Simulation summary

We ran r2SCAN on hexagonal LaPd3B2 (P6/mmm) and found that its cell volume per atom is 14 Å³ per atom.

When monoclinic Fe5O6F2 (C2) is calculated with r2SCAN+U, the cell volume per atom is 12 Å³ per atom.

In the lab, unstrained SiC (F-43m) shows a volume of 10.35 Å³/atom (diffraction). We ran PBE on 3C-SiC (F-43m) (-1% uniaxial strain along [001]) and found that its cell volume per atom is 10 Å³ per atom.

We ran r2SCAN on orthorhombic AgCdAs (Pnma) and found that its cell volume per atom is 21 Å³ per atom.

We ran PBE+D3(BJ) on tetragonal Cd2STe (P-4m2) (-0.75% biaxial strain in the (001) plane) and found that its cell volume per atom is 29 Å³ per atom.

When BaPaOs2 (Fm-3m) is calculated with r2SCAN, the cell volume per atom is 22 Å³ per atom.

We ran BEEF-vdW on tetragonal BaMoOsP2 (I-4m2) and found that its cell volume per atom is 21 Å³ per atom.

When Zn3SbBr3 (R3m) is calculated with r2SCAN+rVV10, the cell volume per atom is 28 Å³ per atom.

We ran r2SCAN on Li2H2SeS (Pmc21) and found that its cell volume per atom is 17 Å³ per atom.

When rhombohedral Ca2La2N3I (R-3m) is calculated with HSE06, the cell volume per atom is 21 Å³ per atom.

We ran r2SCAN on PmMg2 (Fd-3m) and found that its cell volume per atom is 27 Å³ per atom.

We ran r2SCAN on GaGeSiP (R3m) and found that its cell volume per atom is 21 Å³ per atom.